Calculated properties

With r2SCAN+D3(BJ), we obtain for Y2CI2 (R-3m) a unit cell dimension a of 3.857 angstrom and a lattice constant c of 31.40 angstrom. Calculations on PbCuAsS3 (Pmn21) with PBE0 yield a unit cell dimension a of 7.636 angstrom, a lattice parameter b of 8.177 angstrom and a lattice constant c of 9.029 angstrom. In the lab, PbCuAsS3 (Pmn21) shows a = 7.634, b = 8.076, c = 8.737 Å (diffraction, on the paper's own axes). Calculations on BeSe (P42/mnm) with r2SCAN yield a unit cell dimension a of 6.267 angstrom, a lattice constant c of 3.666 angstrom, a mass density of 4.058 g/cm3, a mean NN distance of 2.213 angstrom and a mean Se–neighbor distance (4 nearest neighbors) of 2.237 angstrom. When BeSe (sphalerite, F-43m) is measured, the density is 4.315 g/cm³. Calculations on V3Mo4 (I4/mmm) (-1.5% biaxial strain parallel to (110)) with r2SCAN yield a unit cell dimension a of 3.082 angstrom, a lattice constant c of 21.19 angstrom, a mass density of 8.859 g/cm3, a mean NN distance of 2.618 angstrom, a shortest bond length from V to its first coordination sphere of 2.610 angstrom and a maximum distance from V to its first-shell neighbors of 2.692 angstrom.